KNa2LiTi2Fe2Si8O24 (Cc, 160 atoms per cell, 293 K, diffraction) by measurement -> unit cell volume 1840 Å³
NaF (fcc, Fm-3m, Z = 4, 0 K, extrapolated from room temperature to static limit, zero-point motion removed) by measurement -> unit cell volume 96 Å³
SiO2 (α-cristobalite, P41212, 12 atoms per cell) by measurement -> unit cell volume 172 Å³
C6H7ON3 (P212121, 68 atoms per cell, 293 K, diffraction) by measurement -> unit cell volume 650 Å³
CuIr2S4 (cubic spinel, Fd-3m, Z = 8, diffraction) by measurement -> unit cell volume 955 Å³
Ag3BO3 (R32, hexagonal axes, 21 atoms per cell, diffraction) by measurement -> unit cell volume 285 Å³
GaAsO4 (α-quartz structure, P3121, Z = 3, 173 K, diffraction) by measurement -> unit cell volume 245 Å³
CoCO7N11H14 (I41md, 136 atoms per cell, 133 K, diffraction) by measurement -> unit cell volume 1190 Å³
YbCu5 (P6/mmm, Z = 1, diffraction) by measurement -> unit cell volume 89 Å³
C9H7F2IN2 (C2/m, Z = 4, 296 K, diffraction) by measurement -> unit cell volume 980 Å³
Pr2O2S (hexagonal, P-3m1, Z = 1) by measurement -> unit cell volume 93 Å³
MgSb2O6 (trirutile, P42/mnm, 18 atoms per cell) by measurement -> unit cell volume 197 Å³